Simulation summary

| crystal | space group | system | theory | remark | result | lab value |
|---|---|---|---|---|---|---|
| Ru4Y3Sb | R-3m | - | r²SCAN | - | formation energy -0.37 eV per atom | - |
| Sr2ZnNi2P4O16 | P1 | - | r²SCAN+U | - | other spins edge below the valence band top 0.12 eV; other spins edge above the conduction band bottom 2.27 eV | - |
| 3C-SiC | - | Co_i migration, charge state +1, unpaired electrons: 2 | RPA+ on HSE06's orbitals | this method missed its lab check | migration barrier (in all three dimensions) 2.27 eV | - |
| W2Nb2C3 | Imm2 | - | vdW-DF2 | doubtful: it includes the strain energy of another functional's geometry | formation energy -0.16 eV per atom | - |
| AlVO4 | C2/m | N on O's site, site 4i at 0.14 0 0.01, in the growth that favours it most | r²SCAN with HSE06 band edges | further charges may be stable | formation energy with Fermi level at valence band top (charge +2) 0.33 eV; formation energy with Fermi level at valence band top (charge +1) 2.29 eV; formation energy with Fermi level at valence band top (charge 0) 4.04 eV; formation energy with Fermi level at valence band top (charge -1) 5.93 eV | - |
| Cu2NaF8 | C2/m | - | r²SCAN | - | net magnetic moment 0.09 μB per atom | - |
| Zn2Pd4Ca | Fmmm | - | r²SCAN | - | interband ε2 (0.5 eV) 28; interband ε2 (0.75 eV) 43; interband ε2 (1 eV) 41; interband ε2 (1.25 eV) 26; interband ε2 (1.5 eV) 26; interband ε2 (2 eV) 17 | - |
| CaBiMgO4 | Imma | - | r²SCAN | - | resistivity times mean free path along worst axis 99.7 ×10⁻¹⁶ Ω m² | - |
| HfY5As6 | C2/m | - | r²SCAN | - | field gradient Vzz (Hf) 0.52 ×10²¹ V/m²; field gradient's asymmetry (Hf) 0.09; quadrupole coupling size (Hf) 42.0 MHz; highest NQR line (Hf) 9.00 MHz | - |
| AlGa2AsTe3 | Cm | - | r²SCAN+rVV10 | - | electron mass (at 7° from c) 0.18 m_e; electron mass (along b) 0.29 m_e; electron mass (at 7° from the normal to the bc plane) 0.35 m_e | - |
| Rh3Si4 | Pnma | - | GGA-PBEsol | - | resistivity at 300 K (a) 86 μΩ cm; resistivity at 300 K (b) 16 μΩ cm; resistivity at 300 K (c) 34 μΩ cm | - |
| monoclinic Gd2O3 | - | - | Boltzmann equation in r²SCAN | - | share of the lattice thermal conductivity that is tunnelling between modes at 300 K by the Boltzmann equation in r2SCAN 15.99 %; mean width of the phonons, as a share of their frequency, at 300 K by the Boltzmann equation in r2SCAN 5.12 % | - |
| VS2 | R3m | - | r²SCAN+rVV10 | - | exfoliation energy 22.1 meV/Å²; exfoliation energy without the dispersion term 3.96 meV/Å² | - |
| AgPd2Sc3 | P4/mmm | - | r²SCAN | - | formation energy -0.70 eV per atom | - |
| MgHgS2 | Pmn21 | - | GGA-PBEsol | - | lowest optical phonon at the zone centre (negative if imaginary) 20.75 cm⁻¹; mean electronic relative permittivity 7.361; long-wavelength refractive index (mean over directions) 2.713 | - |
| YbRa2SbO6 | Fm-3m | - | r²SCAN | - | field gradient Vzz (Ra) -0.147 ×10²¹ V/m²; field gradient's asymmetry (Ra) 0.02; field gradient Vzz (Sb) -0.084 ×10²¹ V/m²; field gradient's asymmetry (Sb) 0.10; quadrupole coupling size (Sb) 1.10 MHz; highest NQR line (Sb) 0.331 MHz | - |
| Ni2Cu3Zn2 | P-1 | - | r²SCAN | metallic, and in good metals electrons carry most of the heat | bulk over shear modulus 2.90; longitudinal sound speed 5.16 km/s; transverse sound speed 2.51 km/s; mean sound speed 2.82 km/s; Debye temperature 371 K; minimum lattice thermal conductivity 1.1 W/(m K) | - |
| CrFe4 | Fmmm | - | r²SCAN | - | site moments (Cr) -0.64 μB | - |
| Li2TlScI6 | R3 | - | r²SCAN+rVV10 | - | field gradient Vzz (Tl) 3.06 ×10²¹ V/m²; field gradient's asymmetry (Tl) 0.00; field gradient Vzz (Sc) 0.064 ×10²¹ V/m²; field gradient's asymmetry (Sc) 0.00; quadrupole coupling size (Sc) 0.341 MHz; highest NQR line (Sc) 0.073 MHz | - |
| SnPtO4 | P2/m | - | r²SCAN | - | density 9.10 g/cm³; energy above competing phases 27 meV/atom; cohesive energy 4.60 eV/atom | - |
| CuDy2Ge4O12 | P-1 | - | r²SCAN+U | - | volume 13.2 Å³ per atom | volume 13.24 Å³/atom (diffraction) |
| SnMnBiO6 | Pc | - | r²SCAN+U | has imaginary modes | most imaginary phonon frequency -72 cm-1 | - |
| Pt4Cu3 | R3 | - | r²SCAN | - | bulk modulus 222 GPa | - |
| Ga2MoVZr2 | P-4m2 | - | GGA-PBEsol | - | density of states within about 0.2 eV of the Fermi level 0.662 states/eV per atom; shear modulus (Hill average) 61.98 GPa; Young's modulus (Hill average) 164.2 GPa; elastic constant C11 196.3 GPa; elastic constant C12 174.7 GPa; elastic constant C13 93.25 GPa | - |
| Ca4Se3S | P4/mmm | - | r²SCAN+rVV10 | - | mean phonon frequency (Ca) 181 cm-1; mean phonon frequency (Se) 135 cm-1; mean phonon frequency (S) 198 cm-1 | - |
| InNbTiC | P-6m2 | - | r²SCAN | metallic, and in good metals electrons carry most of the heat | bulk over shear modulus 1.55; longitudinal sound speed 6.35 km/s; transverse sound speed 3.74 km/s; mean sound speed 4.14 km/s; Debye temperature 497 K; minimum lattice thermal conductivity 1.2 W/(m K) | - |
| Co3Li2O6 | Cc | - | r²SCAN+U | - | electrons per atom (filled shells, Co 3d) 7.1; band centre from the valence band top (filled shells, Co 3d) -2.45 eV; electrons per atom (filled shells, O 2p) 5.0; band centre from the valence band top (filled shells, O 2p) -3.20 eV | - |
| Hg4Se3Te | R-3m | - | HISS | - | calculated band gap 0.00 eV | - |
| BiLaO4 | I4_1/a | - | r²SCAN shifted to the HSE06 gap | - | refractive index at 589 nm (across c) 2.31; refractive index at 589 nm (along c) 2.27 | - |
| CsZr3F13 | P63mc | - | r²SCAN+rVV10 | - | formation energy -3.97 eV per atom | - |
| AgPd(SO4)2 | C2/m | - | r²SCAN | - | electrons per atom (filled shells, Ag 4d) 9.8; band centre from the valence band top (filled shells, Ag 4d) -1.20 eV; electrons per atom (filled shells, Pd 4d) 8.2; band centre from the valence band top (filled shells, Pd 4d) -3.02 eV; electrons per atom (filled shells, S 3p) 1.2; band centre from the valence band top (filled shells, S 3p) -7.24 eV | - |
| B3PAsSb | P3m1 | +1.6% uniaxial strain along [0001] | GGA-PBEsol | - | energy relative to the unstrained cell 3.525 meV/atom; uniaxial stress, positive in tension 4.912 GPa | - |